DFT results

Compound	Symmetry	System	Functional	Remark	Result	observed
AlAs2Ga3N2	Fmm2	-	HSE06	-	ΔEf -0.28 eV/atom	-
barium indate	Pmm2	-	r2SCAN	-	energy above the convex hull 70 meV/atom; cohesive energy (E_coh) 4.81 eV/atom; mass density 6.50 g/cc	-
Ba2MnO6Te	Fm-3m	-	PBEsol	-	incompressibility 133 GPa	-
rubidium dibromoiodide	R-3m	-	HISS	-	calculated band gap Eg 3.21 eV	-
melt-quenched amorphous Ga–Sn–Te (30 at.% Ga, 6 at.% Sn and 64 at.% Te)	-	-	r²SCAN+rVV10	a learned potential made the glass	ρ 5.454 g/cc; Young's modulus 25.146 GPa; mean coordination 3.020; average bond length 2.716 angstrom; formation energy -0.233 eV/atom	-
BInPtRh2	P4/mmm	-	r2SCAN	-	EFG Vzz (Rh) 2.93 ×10²¹ V/m²; EFG Vzz (In) -1.97 ×10²¹ V/m²; EFG asymmetry parameter η at the In site 0.00; In quadrupolar coupling magnitude 36.8 MHz; In NQR frequency ν_NQR (highest line) 6.14 MHz	-
AgCrP2S6	P2/c	+2.4% uniaxial strain along [001], other dimensions held	HSE12s	not the ground state	calculated band gap Eg 2.24 eV	unstrained AgCrP2S6 (P2/c): optical gap = 1.32 eV (300 K, absorption onset from transmission and reflection)
PbSe2Sn	P4/mmm	+0.8% isotropic strain within the (001) plane	PBEsol	-	mean atomic volume 27.8 Å^3/atom	-
24R-silicon carbide	-	(0001)-oriented surface	r2SCAN	may be polar	E_surf 4.23 J m⁻²	SiC (hexagonal, P63mc): mean surface energy = 3 J/m²
Mg4Zr	I4/mmm	-	r2SCAN	-	unscreened Drude ħω_p 4.77 eV; lowest of the three principal unscreened plasma energies 3.30 eV; lowest volume plasmon energy Ep 12.42 eV; plasmonic FOM (−Re ε/Im ε) at 633 nm 0.22; solar-weighted absorptance of an optically thick sample 28 %; luminous transmittance of a 10 nm thick film 13 %	-
pyrochlore gadolinium stannate	-	-	r2SCAN	-	Pugh's ratio B/G 1.87; speed of longitudinal sound waves 6.42 km s⁻¹; vt 3.59 km s⁻¹; mean sound speed 3.99 km s⁻¹; characteristic Debye temperature Θ 505 K; minimum phonon thermal conductivity 1.4 W/m·K	-
amorphous Ba2Lu2O5 on GaN	-	-	r²SCAN with hybrid band edges	a learned potential made the glass; this method failed a lab check: barrier for electrons	conduction band offset (Ba2Lu2O5 relative to GaN) 1.771 eV	-
Ge3Si3C2	Pmm2	at 3 GPa	HSE06	-	lowest Γ-point phonon frequency excluding acoustic modes (imaginary reported as negative) 90.07 cm^-1	-
LiAl3SnSb2	Imm2	-	r2SCAN	-	mean atomic volume 26.3 Å^3/atom	-
WIr2Si2	P-3m1	-	OFR2	-	ΔEf -0.20 eV/atom	-
Al2CaGe2O8	P-3	-	r2SCAN	-	average atomic basin volume of calcium from Bader analysis 12.4 Å³; average atomic basin volume of aluminum from Bader analysis 3.5 Å³; average atomic basin volume of germanium from Bader analysis 7.8 Å³; average atomic basin volume of oxygen from Bader analysis 17.1 Å³	-
BaGaIn2Pd2	P4/mmm	-	r2SCAN	-	barium 5d density of states at the Fermi energy per eV per barium atom 0.47; palladium 4d density of states at the Fermi energy per eV per palladium atom 0.16; indium 5s density of states at the Fermi energy per eV per indium atom 0.039; indium 5p density of states at the Fermi energy per eV per indium atom 0.48; gallium 4s density of states at the Fermi energy per eV per gallium atom 0.062; gallium 4p density of states at the Fermi energy per eV per gallium atom 0.18	-
GaPd6Sc	Cmmm	-	r2SCAN	-	absorptive part ε2 of the interband dielectric function averaged from 800 to 2500 nm 35	-
Cu5Ni2Pt	I4/mmm	-	r2SCAN	-	abs(m_spin) on Ni (SOC) 0.26 Bohr magnetons; total spin magnetization with SOC 0.46 μB per formula unit	-
SrCuBi	P4/nmm	Ba substituting for Sr, 25% Ba	PBEsol+D3	-	electronic density of states near the Fermi level (within about 0.4 eV) 0.148 states/eV per atom	-
Mo2Se6W	P-6m2	-	r2SCAN	-	orientationally averaged effective hole mass (harmonic average) 1.155 m_0	-
AuCrSe2	R-3m	-	r2SCAN	-	ΔEf -0.56 eV/atom	-
CaLuZn	I4mm	-	HSE06	-	lowest Γ-point phonon frequency excluding acoustic modes (imaginary reported as negative) 110.1 cm^-1	-
C15H8F2O	Pmn21	-	r²SCAN+rVV10	-	electron effective mass m* 11.00 m_0	-